Calculated properties

crystal	space group	functional	result	experiment
Ag2ZnGe	F-43m	BLYP	average volume per atom 19.1 Å³ per atom	-
NaCl-type LiBr	-	PBEsol	modulus of rigidity (Hill average) 19.06 GPa; Young's modulus (Voigt–Reuss–Hill average) 46.86 GPa; elastic stiffness coefficient c11 52.75 GPa; elastic stiffness coefficient c12 16.97 GPa; elastic stiffness coefficient c44 19.88 GPa	shear modulus 14.7 GPa (rock salt, 300 K, Hill average of single-crystal elastic constants, ultrasonic pulse), Young's modulus 37.67 GPa (NaCl structure, polycrystal, 298 K, Voigt-Reuss-Hill average of single-crystal constants, from single-crystal elastic constants), C11 39.4 GPa (300 K), C12 18.7 GPa (rocksalt), C44 19.1 GPa (single crystal, 298 K)
Ga2AlP2As	I-4m2	PBEsol	lowest ω_opt(Γ) (< 0 if imaginary) 80.62 cm^-1; lattice thermal conductivity at 300 K, averaged over x, y and z 27.71 W m-1 K-1; κ_L perpendicular to c at 300 K 31.03 W m-1 K-1; directionally averaged lattice thermal conductivity at 300 K without isotope scattering 28.16 W m-1 K-1; average electronic part of the relative permittivity 10.73; mean long-wavelength refractive index 3.276	-
Hf2N2S	P-3m1	PBEsol	lowest ω_opt(Γ) (< 0 if imaginary) 120.4 cm^-1; lattice contribution to the c-axis thermal conductivity at 300 K 8.290 W m-1 K-1	-
rock salt HfN	Fm-3m	PET-OMat-S (machine-learned potential)	average volume per atom 11.6 Å³ per atom	volume 11.53 Å³/atom (diffraction)
K3MoN3	C2/m	r2SCAN	calculated electronic band gap 1.58 eV	-
LaYNb2O8	C2	PBEsol	modulus of rigidity (Hill average) 61.26 GPa; Young's modulus (Voigt–Reuss–Hill average) 160.7 GPa; maximum zone-centre vibrational frequency of the computational cell 793.8 cm^-1; energy of mixing ΔE_mix (reference states: LaNbO4 and YNbO4, both in space group C2/c) 11.38 meV atom⁻¹; ν_H 0.312; isotropic aggregate V_P 6.189 km/s	-
PaNTe	P4/nmm	PBE	average volume per atom 22.9 Å³ per atom	-
In2AlSbAs2	I-4m2	PBEsol	B_0 55 GPa	-
Na14Bi5	C2/m	r2SCAN	mass density 4.16 g/cc; decomposition energy ΔE_d (compound minus competing phases) 25 meV atom⁻¹; cohesive energy (E_coh) 1.87 eV atom⁻¹; density of states at the Fermi level 0.47 per eV per atom	-
Li2YBi	Fm-3m	r2SCAN	average volume per atom 21.4 Å³ per atom	-
V3O4F2	Pmn2_1	r2SCAN+U	mass density 4.46 g/cc; decomposition energy ΔE_d (compound minus competing phases) 15 meV atom⁻¹	-